When CrMnAl (I4mm) is calculated with MACE-MPA-0 (machine-learned potential), the elastic constant C44 is 116.1 GPa, the Poisson's ratio (Hill average) is 0.230, the longitudinal speed of sound in a polycrystal is 6.811 km/s, the transverse speed of sound in a polycrystal is 4.032 km/s and the elastic Debye temperature is 577.9 K.

When hole-type charge carriers in hexagonal K₃ScSi₂O₇ (P6₃/mmc) is calculated with r2SCAN + SOC, the Seebeck coefficient at 300 K (doping 1e+18 per cm³) is 621 μV/K, the Seebeck coefficient at 300 K (doping 1e+19 per cm³) is 423 μV/K, the Seebeck coefficient at 300 K (doping 1e+20 per cm³) is 225 μV/K and the Seebeck coefficient at 300 K (doping 1e+21 per cm³) is 56 μV/K.

When orthorhombic Sr₃MgGe₂ (Ibam) (temp. 600 K) is calculated with r2SCAN, the cubic forces at classical thermal displacements percent of harmonic is 27, the four phonon percent of heat carrying phonons scattering is 15 and the tunnelling percent of conductivity is 23.

We ran r2SCAN on BaCuZn2 (R-3m) and found that its width of hyperbolic range is 0.00 eV and its mean interband ε2 from 800 to 2500 nm is 25.

When monoclinic Li₄MnPtO₆ (C2) is calculated with r2SCAN+U, the effective density of valence states at 300 K is 1e+20 per cm³, the distance to the next valence band of its spin is 0.30 eV and the distance to the valence top of the other spin is 0.03 eV.

When F on O's site next to Hf on Al's site in α-Al2O3 (R-3c) is calculated with HSE06 (remark: some electrons of F_O–Hf_Al(-3) may be the host's own; some electrons of F_O–Hf_Al(-4) may be the host's own), the transition level above valence band (-3/-4) is 7.95 eV and the transition level below conduction band (-3/-4) is 0.15 eV.

When gamma-silver tungstate is calculated with r2SCAN0, the computed band gap is 4.43 eV. Experiment gives Ag2WO4 (Fd-3m) a band gap of 3.21 eV (powder, diffuse reflectance).

When orthorhombic Cr₂Ni₆Ir (Fmmm) is calculated with r2SCAN, the field gradient Vzz (Cr) is 0.70 ×10²¹ V/m², the field gradient's asymmetry (Cr) is 0.39, the quadrupole coupling size (Cr) is 2.54 MHz and the highest NQR line (Cr) is 1.30 MHz.

When BeSnP2 (P-4m2) is calculated with r2SCAN+rVV10, the bulk modulus is 82 GPa.

We ran r2SCAN on the (131) orthorhombic Th₃GeSi surface (Cmmm) and found that its work function is 3.18 eV.

When rhombohedral MnHf₃Se₈ (R3̄m) is calculated with r2SCAN+rVV10, the plasma frequency is 1.50 eV, the rms Fermi velocity is 3.65 ×10⁵ m/s, the resistivity times mean free path is 83.7 ×10⁻¹⁶ Ω m², the lowest plasma frequency is 0.90 eV, the highest plasma frequency is 1.73 eV and the resistivity times mean free path along best axis is 64.2 ×10⁻¹⁶ Ω m².

When P-3m1 La2O3(01-11) on P-3m1 Ge2Sb2Te5(0001) is calculated with r2SCAN+rVV10 with HSE06 band edges, the valence offset (film less substrate) is -1.58 eV and the conduction offset (film less substrate) is 3.36 eV.